Calculated properties

Task: estimate the DFT-r2SCAN result for Mg3ZnO4 (space group Pm-3m).
Answer: volume 9.4 Å3/atom

Q: What does r2SCAN+U give for quadruple perovskite YCu3Fe4O12 (space group Im-3)?
A: The volume is 10.0 Å3/atom.
Measurements on YCu3Fe4O12 (Im-3) find a volume of 9.76 Å³/atom (300 K, diffraction).

Task: estimate the DFT-PBEsol result for hexagonal Be2Ru (space group P63/mmc).
Answer: volume 9.4 Å3/atom

Q: What does DFT-PBEsol give for Rh2Au3 (space group I4/mmm)?
A: The volume is 15.6 Å3/atom.

Q: What does DFT-r2SCAN give for cubic Sr3Y2Ge3O12 (space group Ia-3d)?
A: The volume is 14.1 Å3/atom.

Task: estimate the DFT-r2SCAN result for tetragonal lutetium nickel borocarbide (LuNi2B2C) (space group I4/mmm) (under uniaxial strain of +1.5% in the [001] direction).
Answer: volume 10.5 Å3/atom

Task: estimate the DFT-r2SCAN result for tetragonal FeNi15Sb4 (space group P4/mmm).
Answer: volume 12.2 Å3/atom

Task: estimate the DFT-r2SCAN result for rhombohedral V2CuC (space group R-3m).
Answer: volume 11.3 Å3/atom

Task: estimate the DFT-r2SCAN result for monoclinic K2GeO2S (space group C2/m).
Answer: volume 21.6 Å3/atom

Task: estimate the DFT-r2SCAN result for Tm6Ni2Ga (space group Immm).
Answer: volume 23.0 Å3/atom

Q: What does DFT-r2SCAN give for monoclinic Sr2LaSi (space group P21/c)?
A: The volume is 41.0 Å3/atom.

Q: What does DFT-r2SCAN give for tetragonal CaCoIn5 (space group P4/mmm)?
A: The volume is 22.6 Å3/atom.

Task: estimate the r2SCAN+rVV10 result for rhombohedral Fe2Sb3 (space group R-3c) (+1.5% equibiaxial strain in (0001)) (remark: doubtful).
Answer: volume 21.0 Å3/atom

Task: estimate the DFT-r2SCAN result for trigonal BaMnP2S8 (space group P-3).
Answer: volume 21.6 Å3/atom

Q: What does PET-OMat-S (machine-learned potential) give for CaCoPdGe2 (space group I-4m2)?
A: The volume is 17.9 Å3/atom.

Q: What does DFT-r2SCAN give for La2RuIr3Si4 (space group P-4m2)?
A: The volume is 17.6 Å3/atom.

Q: What does DFT-r2SCAN give for Sm(HCO2)3 (space group R3m)?
A: The volume is 9.8 Å3/atom.
When Sm(HCO2)3 (R3m) is measured, the volume is 9.81 Å³/atom (293 K, diffraction).

Task: estimate the DFT-r2SCAN result for tetragonal MnAg3Zn4 (space group P4/mmm).
Answer: volume 15.3 Å3/atom

Q: What does r2SCAN0 give for orthorhombic dinickel silicide?
A: The volume is 10.4 Å3/atom.
Experimentally, it has a volume of 10.92 Å³/atom (diffraction).

Task: estimate the DFT-r2SCAN result for BaPd2Al (space group R-3m).
Answer: volume 23.8 Å3/atom

Q: What does DFT-r2SCAN give for orthorhombic Ta2AgZn (space group Cmm2)?
A: The volume is 16.8 Å3/atom.

Task: estimate the r2SCAN+rVV10 result for monoclinic AgCd3Br8 (space group C2/m).
Answer: volume 28.3 Å3/atom

Q: What does DFT-r2SCAN give for K2Na2P4O12·2H2O (space group P-1)?
A: The volume is 12.8 Å3/atom.
When it is measured, the volume is 12.99 Å³/atom (diffraction).

Q: What does HISS give for orthorhombic Hf2WNi4Ge4 (space group Immm)?
A: The volume is 14.0 Å3/atom.